compound & symmetry & method & bulk modulus [GPa] & experiment \\
\hline
cubic thorium dodecaboride & No. 225 & DFT-r2SCAN & 235 & - \\
rhombohedral NaB$_{6}$C$_{6}$N$_{12}$H$_{30}$I & No. 148 & r2SCAN+rVV10 & 16 & - \\
tetragonal SnRh$_{4}$Mg$_{2}$Ge & No. 123 & DFT-r2SCAN & 174 & - \\
triclinic NaFe$_{2}$HP$_{2}$O$_{8}$ & No. 2 & r2SCAN+U & 38 & - \\
K7NbAs4 & Pmn21 & r2SCAN+rVV10 & 20 & - \\
tetragonal MnVCaP$_{2}$ & No. 119 & DFT-r2SCAN & 59 & - \\
orthorhombic nickel ditelluride & No. 62 & DFT-PBEsol & 76 & NiTe2 (P-3m1): bulk modulus = 53.3 GPa (synchrotron powder XRD at room temperature) \\
tetragonal CuPdSrAsSb & No. 129 & MACE-MPA-0 (machine-learned potential) & 63 & - \\